## silicon(IV) oxide, (100)-oriented slab, thickness ≈ 8 Å, S substituted for the outermost O
DFT-PBE results
ionisation energy: 6.62 eV

## calcium indium sulfide (P-3m1), (0001) facet
r²SCAN+rVV10 results
surface ionisation energy: 5.92 eV

## indium monoantimonide, (110)-oriented slab, thickness ≈ 9 Å, P substituted for the outermost Sb
DFT-PBE results
ionisation energy: 4.86 eV

## β-Mg2P2O7 (C2/m), (110) surface, 10.0 Å film
DFT-PBE results
surface ionisation energy: 7.37 eV

## La2WO6 (R-3), (11-20) surface, 9.6 Å film
HSE06@PBE results
surface ionisation energy: 6.99 eV

## rhombohedral diantimony triselenide, 2D sheet, 1 layer thick
r²SCAN+D3(BJ) results
surface ionisation energy: 5.57 eV
experiment: Sb2Se3 (orthorhombic, Pbnm setting, Pnma): surface ionisation energy 5.13 eV ((100) face, XPS valence band edge and secondary electron cut-off)

## WZ aluminium arsenide, (10-10) facet, 6.9-Å-thick slab
DFT (LDA) results
surface ionisation energy: 5.58 eV
experiment: AlAs (F-43m): surface ionisation energy 6 eV

## InSe, sheet, two layers, turned 180°, Se over a hollow
PBE+D3(BJ) results
ionisation energy: 5.60 eV